Simulation summary

Q: What does DFT (r2SCAN) give for double perovskite barium iron molybdate [Fm-3m, No. 225]?
A: The mean atomic volume is 13.1 Å³ per atom.
When it is measured, the volume is 13.13 Å³/atom (diffraction).

Task: estimate the PET-MAD-S 1.6 (machine-learned potential) result for In2GaAsSb2 [Imm2].
Answer: mean atomic volume 24.8 Å³ per atom

Q: What does DFT (r2SCAN) give for α-thorium dicarbide [C2/c, No. 15]?
A: The mean atomic volume is 15.7 Å³ per atom.
When it is measured, the volume is 14.69 Å³/atom (diffraction).

Task: estimate the DFT (PBE) result for zirconia [Pnma, No. 62].
Answer: mean atomic volume 12.2 Å³ per atom
Experimentally, ZrO2 (P21/c) has a volume of 11.74 Å³/atom (diffraction).

Task: estimate the r2SCAN+U result for AcCoO3 [C2/c, No. 15].
Answer: mean atomic volume 12.0 Å³ per atom

Q: What does r2SCAN+rVV10 give for Na3I2Cl [P-3m1, No. 164]?
A: The mean atomic volume is 28.8 Å³ per atom.

Task: estimate the DFT (PBEsol) result for cubic potassium tantalate (-3% strain applied along the [001] axis).
Answer: mean atomic volume 12.4 Å³ per atom
Experiment gives unstrained KTaO3 (Pm-3m) a volume of 12.69 Å³/atom (298 K, diffraction).

Q: What does hybrid DFT (HSE06) give for potassium oxide [I4/m, No. 87]?
A: The mean atomic volume is 32.3 Å³ per atom.
Experimentally, K2O (Fm-3m) has a volume of 22.22 Å³/atom (diffraction).

Task: estimate the MACE-MPA-0 (machine-learned potential) result for YScN2 [P3m1, No. 156] (remark: doubtful).
Answer: mean atomic volume 15.4 Å³ per atom

Q: What does r2SCAN0 give for Cs2LiAl3F12 [P4332]?
A: The mean atomic volume is 13.2 Å³ per atom.
Experiment gives Cs2LiAl3F12 (R-3m) a volume of 13.71 Å³/atom (diffraction).

Q: What does PET-OMAD-S (machine-learned potential) give for NaLi3Br4 [Pm-3m, No. 221]?
A: The mean atomic volume is 21.6 Å³ per atom.

Q: What does DFT (PBE) give for barium monoferrite [Ama2, No. 40]?
A: The mean atomic volume is 16.3 Å³ per atom.
In experiments on BaFe2O4 (Cmc21), the volume is 15.40 Å³/atom (diffraction).